DFT results

According to HSE06 hybrid DFT, Zn(OH)2·H2O [P21] has a theoretical direct band gap of 4.85 eV.
According to HSE06 hybrid DFT, Sr$_8$H$_8$I$_5$Br$_3$ [P4mm, #99] has a theoretical direct band gap of 4.21 eV.
At the HSE06 hybrid DFT level, HgZnBO$_3$ [Cm, #8] shows a theoretical direct band gap of 3.79 eV.
Measurements on KIO3 (P1) find an optical gap of 4.02 eV (single crystal, 298 K, optical absorption edge). At the HSE06 hybrid DFT level, KIO3 [I-42m] shows a theoretical direct band gap of 4.18 eV.
According to r2SCAN+U, Hg$_2$CrO$_5$ [P2$_1$/c, #14] has a theoretical direct band gap of 2.11 eV.
According to HSE06 hybrid DFT, Cd$_7$Se$_6$Cl$_2$ [P$\bar{4}$m2, #115] has a theoretical direct band gap of 1.76 eV.
According to HSE06 hybrid DFT, BYF [C2/m, #12] has a theoretical direct band gap of 9.59 eV.
At the r2SCAN+U level, Ca$_2$FeTaO$_6$ [P2$_1$/m, #11] shows a theoretical direct band gap of 2.53 eV.
At the r2SCAN meta-GGA level, Na6Si2O7 [P1] shows a theoretical direct band gap of 3.97 eV.
According to HSE06 hybrid DFT, Hg$_3$SnF$_6$ [P$\bar{1}$, #2] has a theoretical direct band gap of 3.18 eV.
At the r2SCAN+rVV10 level, RbKSe [F$\bar{4}$3m, #216] shows a theoretical direct band gap of 2.53 eV.
In experiments on BiHg4Se2Cl5 (P21/c), the band gap is 2.53 eV (powder, diffuse reflectance). According to HSE06 hybrid DFT, BiHg$_4$Se$_2$Cl$_5$ [P2$_1$/c, #14] has a theoretical direct band gap of 3.14 eV.
According to r2SCANh, Be$_2$AsN$_3$ [Cmc2$_1$, #36] has a theoretical direct band gap of 5.41 eV, a mass density of 4.38 g/cc and a decomposition energy ΔE$_d$ (compound minus competing phases) of -12 meV atom⁻¹.
According to HSE06 hybrid DFT, BeB$_2$S$_4$ [I$\bar{4}$, #82] has a theoretical direct band gap of 3.30 eV.
According to r2SCAN meta-GGA, CuPN2 [I-42d] has a theoretical direct band gap of 2.38 eV.
According to HSE06 hybrid DFT, lead fluoroberyllate [P2$_1$/m, #11] has a theoretical direct band gap of 6.78 eV.
When ZnTe (P63mc) is measured, the band gap is 2.3 eV (nanostructure, micro-photoluminescence of single nanowires at room temperature). According to DFT-LDA, wurtzite zinc telluride has a theoretical direct band gap of 1.31 eV.
At the HSE06 hybrid DFT level, Ca$_2$ZnWN$_4$ [I$\bar{4}$, #82] shows a theoretical direct band gap of 4.24 eV.
At the r2SCAN meta-GGA level, tetragonal yttrium oxychloride [P4/nmm, #129] shows a theoretical direct band gap of 5.60 eV.
According to HSE06 hybrid DFT, BaY2Si3O10 [P4/mmm] has a theoretical direct band gap of 5.44 eV.
At the DFT (PBE) level, HoSI [R$\bar{3}$m, #166] (remark: 4f levels left out) shows a theoretical direct band gap of 3.01 eV.
At the HSE06 hybrid DFT level, thulium disulfide [P2$_1$/c, #14] (remark: 4f levels left out) shows a theoretical direct band gap of 1.99 eV.
At the r2SCAN meta-GGA level, K$_2$NbVO$_6$ [Pm, #6] shows a theoretical direct band gap of 2.35 eV.
According to r2SCAN meta-GGA, LiV$_3$O$_4$ [I4/mmm, #139] has a theoretical direct band gap of 0.20 eV.